First-principles data

We ran DFT-HSE06 on the (31-2) monoclinic Ag3VO4 surface (top layer O, then 2 O, from the bulk band edges) and found that its surface ionization potential is 6.1 eV.
We ran r2SCAN+rVV10 on RhAsSe in P213 (at 10 GPa) and found that its cell volume per atom is 17 Å3/atom.
When Ge2WO5 in P21/c is calculated with DFT-r2SCAN, the formation enthalpy is -1.6 eV/atom.
We ran DFT-r2SCAN on Ga3AlN4 in Pm and found that its r2SCAN-BTE κl ∥ a at room temperature is 126.52 W/mK, its lattice thermal conductivity along the b axis at room temperature (BTE, r2SCAN) is 164.85 W/mK, its c-axis phonon thermal conductivity κph at room temperature (Boltzmann transport equation, r²SCAN meta-GGA) is 132.35 W/mK, its Λ at κ_cum/κL = 0.5 (r2SCAN phonon BTE, 300 K) is 609.0 nm, its direction-averaged phonon thermal conductivity of the isotopically pure crystal at room temperature from the Boltzmann transport equation with r2SCAN is 152.23 W/mK and its τ_4ph⁻¹/τ_tot⁻¹ for heat-carrying modes (r2SCAN-BTE, T = 300 K) is 3.0 %.
When ordered Ga0.5Al0.5N in R-3m (+2.25% axial strain in the [0001] direction) is calculated with SCAN+rVV10, the E(ε) − E(0) is 8.458 meV atom⁻¹ and the uniaxial normal stress (compression negative) is 14.30 GPa.
We ran PET-OMat-S (machine-learned potential) on ordered Ge0.75Si0.25 in P-4m2 (6 GPa) and found that its mean κ_lat (T = 300 K) is 52.67 W/mK, its basal-plane (⊥ c) lattice thermal conductivity at room temperature is 54.37 W/mK, its phonon thermal conductivity along the c-axis at room temperature is 49.28 W/mK and its κl,avg (300 K, no isotope scattering) is 59.53 W/mK.
We ran DFT-r2SCAN on the (20-1) V4As3 surface in C2/m (top layer a half-occupied layer of V, then VAs) and found that its surface energy is 1.4 J/m2.
When BaLaAgSe3 in Pnma is calculated with r2SCAN+rVV10, the m*h,∥c is 0.53 m_e, the hole effective mass along b is 1.2 m_e and the hole eff. mass (a direction) is 1.4 m_e.
When CaMg2Bi2 in R-3m (carriers: holes, per-atom: 0.1) is calculated with DFT-r2SCAN, the SC transition temperature (r2SCAN, hole-doped, 0.1 h⁺/atom) is 0.0 K, the anisotropic Tc at a doping of 0.1 holes per atom (r2SCAN) is 0.1 K, the r2SCAN λep at a hole doping of 0.1 h⁺/atom is 0.36 and the Allen–Dynes log-average phonon frequency (0.1 holes/atom, r2SCAN) is 5.6 meV.
We ran DFT-r2SCAN on ZrAgZn in C2/m and found that its ε′(633 nm) is -3.5 and its Im(ε) at 633 nm is 20.
When ordered YSe0.25S0.75 in P63/mmc is calculated with DFT-r2SCAN, the shear elastic modulus is 48.2 GPa, the elastic modulus is 124 GPa, the Poisson's ratio is 0.28, the density ρ is 5.04 g cm⁻³, the bulk modulus −V(∂P/∂V) is 94.2 GPa and the AU is 0.73.
When the (11-1) InF2 surface in C2/c (top layer F, then a half-occupied layer of In and F) is calculated with DFT-r2SCAN, the outward displacement of the outermost F atoms relative to the slab centre is -0.02 Å.
When ordered CaSe0.2S0.8 in C2/m is calculated with DFT-r2SCAN, the average electron effective mass is 0.43 m_e.
We ran DFT-r2SCAN on CaZrAs in P4/nmm and found that its bare plasma frequency ωpl is 2.92 eV, its rms Fermi velocity ⟨v_F²⟩^(1/2) is 5.63 ×10⁵ m/s, its resistivity–mean free path product (ρλ) is 32.8 ×10⁻¹⁶ Ω m², its smallest principal plasma frequency is 0.58 eV, its maximum Drude plasma frequency is 3.56 eV and its electrical resistivity times electron mean free path (ρ·λ) for transport along the best axis is 22.2 ×10⁻¹⁶ Ω m².
When Mo2O4(P2O7) in Pnma is calculated with r2SCAN+U, the cell volume per atom is 14 Å3/atom. Experiment gives Mo2O4(P2O7) (Pnma) a volume of 13.79 Å³/atom (diffraction).
When AgCuCdSiTe4 in I-4 is calculated with r2SCAN+rVV10, the hole effective mass mh* in the (001) plane is 0.53 m_e and the m*h,∥c is 0.45 m_e.
We ran DFT-r2SCAN on ScFe6Ga6 in Immm and found that its saturation magnetisation μ_0M_s is 0.84 T and its spin polarization at EF is 53 %.
When Li4Mn5O10 in P-1 is calculated with DFT-HSE06, the calculated bandgap is 2.7 eV.
We ran r2SCAN+rVV10 on CaYAuTe3 in C2/m and found that its shortest Au–Te distance is 2.69 Å, its shortest Y–Te distance is 3.05 Å and its shortest Ca–Te distance is 3.14 Å.
When the (100) Pd3Se2 surface in Cmcm (3.6 Å thick film) is calculated with DFT (LDA), the near-Fermi-level density of states (DOS, window half-width ≈ 0.2 eV) is 0.432 states/eV per atom.
When ScMg8 in I4/mmm is calculated with DFT-r2SCAN, the Vzz(Sc) is 0.10 ×10²¹ V/m², the scandium electric field gradient (EFG) asymmetry parameter is 0.00, the Sc quadrupolar coupling constant CQ (absolute value) is 0.507 MHz and the highest-frequency Sc NQR line is 0.109 MHz.
We ran DFT (LDA) on BaMgF4 in Cmcm (+1% axial strain in the [010] direction) (remark: doubtful) and found that its reciprocal of the direction-averaged inverse hole effective mass is 7.518 m_e.
We ran DFT-r2SCAN on CrFe2Co in P4/mmm and found that its cell volume per atom is 12 Å3/atom.
When C34H28N6O2 in P-1 is calculated with r2SCAN+rVV10, the average electron effective mass is 5.90 m_e.
We ran DFT-r2SCAN on PrTa2Si2C in P4/mmm and found that its cell volume per atom is 17 Å3/atom.
When WPt2Ag in P4/mmm is calculated with DFT-r2SCAN, the lightness (L*) is 81, the CIELAB a* (+ red, − green) is 4, the CIELAB yellow-blue coordinate b* is 2 and the metric chroma C*ab is 5.
We ran DFT-r2SCAN on Cs2YMg3F12 in R-3m and found that its resistivity × MFP, worst axis is 620 ×10⁻¹⁶ Ω m² and its degree of spin polarization of the current is -100 %.
We ran r2SCAN with HSE06 band edges on La vacancy in La(CN2)F in Cmcm (remark: further charges may be stable) and found that its E_ZPL (electron capture, initial charge -2) is 2.72 eV, its relaxation energy E_rel (electron capture, initial charge -2) is 0.83 eV, its mean phonon energy ħω for electron capture at q = -2 is 54 meV, its Huang–Rhys factor (lower bound) for electron capture in the -2 charge state is 15.4, its classical barrier for electron capture by multiphonon emission at a center of charge -2 is 1.07 eV and its Eem (radiative e⁻ capture, initial charge -2) is 1.89 eV.
We ran DFT-r2SCAN on ThCr4Al8 in I4/mmm and found that its absolute value of the spin moment μS at the Cr site (SOC included) is 2.89 μ_B.
When brownmillerite-type Sr2MnGaO5 is calculated with r2SCAN+U and HSE06, the peak electromechanical coupling k² of the shear thickness mode is 2.8 %, the maximum e31,f is 0.67 C m⁻² and the highest piezoelectric harvester figure of merit is 3.5 GPa.
We ran r2SCAN+U on silver jarosite (AgFe3(SO4)2(OH)6) (evaluated at temperature T = 300 K) and found that its ρc_v is 2.52 MJ/(m³ K).
We ran r2SCAN with HSE06 band edges on substitutional B (B_Ge) in 2H-Ge and found that its acceptor ionization energy (0/-1) is 0.02 eV and its (0/-1) level's depth below the conduction band minimum is 0.37 eV. Experiment gives Ge (Fd-3m) a defect level above the valence band of 0.01 eV (for B, acceptor, substitutional).